Task: estimate the r2SCAN result for YGa3Al2 in C2/c, No. 15.
Answer: absorptive part of the interband relative permittivity at 3 eV 19 and absorptive part of the interband relative permittivity at 5 eV 6.2

Task: estimate the HSE06 result for Nb2W3Mo4 in P-3m1 (remark: doubtful: it includes the strain energy of another functional's geometry).
Answer: E_f -0.11 eV per atom

Q: What does r2SCAN with HSE06 band edges give for a Mg-on-Nb antisite defect (MgNb) in Mg2NbN3 in C2/c, No. 15?
A: The transition level ε(2-/3-) measured from the VBM is 0.99 eV and the transition level ε(2-/3-) measured down from the CBM is 1.31 eV.

Task: estimate the r2SCAN result for H hopping between interstitial positions in ordered Hf0.5Zr0.5O2 (ordered ferroelectric, +1 charge state) (remark: this method missed its lab check).
Answer: diffusion barrier in the (0 1 0) plane 0.83 eV

Task: estimate the r2SCAN result for Fe5Co3 in R-3m, No. 166.
Answer: elastic shear modulus 121 GPa, Young's modulus (Y) 304 GPa, Poisson's ratio ν 0.25, crystallographic density Dx 8.31 g cm⁻³, hydrostatic bulk modulus 206 GPa and universal anisotropy index A^U 0.35

Task: estimate the r2SCAN+U result for Na3GdMn3O3(AsO4)3 in P6_3/m, No. 176.
Answer: principal EFG component Vzz at the Na site -1.57 ×10²¹ V/m², EFG asymmetry parameter η at the Na site 0.79, Na quadrupolar coupling constant CQ (absolute value) 3.94 MHz, highest NQR transition frequency for Na 2.16 MHz, principal EFG component Vzz at the Gd site 9.65 ×10²¹ V/m² and EFG asymmetry parameter η at the Gd site 0.00

Task: estimate the HSE06 result for Mg2Cd2SSe3 in Cm, No. 8.
Answer: E_f -1.10 eV per atom

Task: estimate the r2SCAN result for CuNO3 in R-3c, No. 167.
Answer: 11 component of the elastic stiffness tensor in Voigt notation 130 GPa, 12 component of the elastic stiffness tensor in Voigt notation 80.6 GPa, 13 component of the elastic stiffness tensor in Voigt notation 52.8 GPa, 33 component of the elastic stiffness tensor in Voigt notation 93.2 GPa, 44 component of the elastic stiffness tensor in Voigt notation 15.6 GPa and 14 component of the elastic stiffness tensor in Voigt notation -2.4 GPa

Task: estimate the r2SCAN+rVV10 result for the rock salt-type VC (110)/AgMg (110) interface.
Answer: interfacial spacing d 1.90 angstrom

Q: What does r2SCAN+D3(BJ) give for Sr2SCl2 in R-3m, No. 166 (remark: doubtful)?
A: The mh* (harmonic average over directions) is 1.263 m0.

Task: estimate the r2SCAN result for Sr3Rh2O9 in R-3c, No. 167.
Answer: magnetic moment per atom 0.00 μ_B/atom

Q: What does HSE06 give for interstitial F complexed with a Mg dopant on a Zr site (F_i–Mg_Zr) in monoclinic ZrO2 in P2_1/c, No. 14 (remark: Mg_Zr–F_i(-1) can rearrange into a lower defect; Mg_Zr–F_i can rearrange into a lower defect; the host may rearrange around Mg_Zr(+2); F_i(+1) can rearrange into a lower defect; F_i can rearrange into a lower defect)?
A: The complex binding energy (Fermi level at the host's own trapped hole's level, positive means attraction) is -0.50 eV.

Task: estimate the HISS+SOC result for Sc4BBi2 in I4/mmm, No. 139.
Answer: calculated electronic band gap 0.00 eV

Q: What does r2SCAN with spin–orbit coupling give for conduction electrons in TlSbF6 in R-3m, No. 166?
A: The thermoelectric power at 900 K and a carrier density of 1e+18 cm⁻³ is -727 μV K⁻¹, the thermoelectric power at 900 K and a carrier density of 1e+19 cm⁻³ is -528 μV K⁻¹, the thermoelectric power at 900 K and a carrier density of 1e+20 cm⁻³ is -332 μV K⁻¹ and the thermoelectric power at 900 K and a carrier density of 1e+21 cm⁻³ is -149 μV K⁻¹.

Q: What does r2SCAN give for CaMgTi2O6 in C2/c, No. 15?
A: The 46 component of the elastic stiffness tensor in Voigt notation is 7.7 GPa.

Task: estimate the r2SCAN result for Hf2V2O9 in Cmce, No. 64.
Answer: K0 138 GPa

Q: What does HSE06 give for HfZr4Cu in P4/mmm, No. 123?
A: The average volume per atom is 21.3 Å^3/atom.

Q: What does r2SCAN+rVV10 give for GaSnON in Pca2_1, No. 29 (for T = 600 K)?
A: The phonon frequency below which 50% of the heat is carried is 43 cm^-1 and the phonon frequency below which 90% of the heat is carried is 126 cm^-1.

Task: estimate the OFR2 result for Ca2AgCd in Fm-3m, No. 225.
Answer: E_f -0.27 eV per atom

Q: What does r2SCAN give for YPt4 in Imma, No. 74?
A: The 11 component of the elastic stiffness tensor in Voigt notation is 268 GPa, the 12 component of the elastic stiffness tensor in Voigt notation is 143 GPa, the 13 component of the elastic stiffness tensor in Voigt notation is 195 GPa, the 22 component of the elastic stiffness tensor in Voigt notation is 259 GPa, the 23 component of the elastic stiffness tensor in Voigt notation is 109 GPa and the 33 component of the elastic stiffness tensor in Voigt notation is 312 GPa.

Task: estimate the HSE06 result for AlVAsO6 in P4_2nm, No. 102.
Answer: calculated direct gap Eg^dir 3.43 eV

Task: estimate the r2SCAN result for Mo2IrSi3 in P4/mmm (+3% biaxial strain in the (110) plane).
Answer: cell parameter a 2.996 angstrom, lattice parameter c 9.286 angstrom, crystallographic density Dx 9.348 g cm⁻³, ⟨dNN⟩ 2.557 angstrom, minimum distance from Ir to its nearest neighbors 2.585 angstrom and d_max from Ir to its first coordination shell 2.693 angstrom

Q: What does HSE06 give for CuMo3O10·H2O in Pnma?
A: The calculated electronic band gap is 3.56 eV.

Q: What does r2SCAN+rVV10 give for CsLiSe in P4/nmm?
A: The calculated electronic band gap is 2.69 eV.

Task: estimate the r2SCAN with HSE06 band edges result for a Si dopant on a B site (SiB) in B2CS in I-42d, No. 122.
Answer: transition level ε(+/0) measured from the VBM 2.15 eV and transition level ε(+/0) measured down from the CBM 0.07 eV

Q: What does r2SCAN give for YRuAl in Pnma?
A: The K0 is 116 GPa.

Q: What does r2SCAN give for EuRu2As2 in I4/mmm, No. 139?
A: The principal EFG component Vzz at the Eu site is -9.57 ×10²¹ V/m², the EFG asymmetry parameter η at the Eu site is 0.00, the Eu quadrupolar coupling constant CQ (absolute value) is 209 MHz, the highest NQR transition frequency for Eu is 62.7 MHz, the principal EFG component Vzz at the Ru site is 2.53 ×10²¹ V/m² and the EFG asymmetry parameter η at the Ru site is 0.00.

Q: What does HSE06+BSE give for Ba2ZrPbO6 in I4/m?
A: The BSE refractive index at 589 nm is 2.280.

Task: estimate the r2SCAN result for LaYNi2Ge4 in Amm2, No. 38.
Answer: K0 105 GPa

Task: estimate the r2SCAN result for CuSeO3 in Pbca.
Answer: average volume per atom 12.8 Å^3/atom
When CuSeO3 (P-1) is measured, the volume is 13.20 Å³/atom (diffraction).

Q: What does r2SCAN+rVV10 give for the (110) LiSi2As3 surface in Cmc2_1, No. 36?
A: The surface energy σ is 0.70 J m⁻².

Q: What does r2SCAN give for VNi6Ge in P4/mmm, No. 123?
A: The mean Bader basin volume V_Bader of V is 9.0 Å^3, the mean Bader basin volume V_Bader of Ni is 11.0 Å^3 and the mean Bader basin volume V_Bader of Ge is 12.7 Å^3.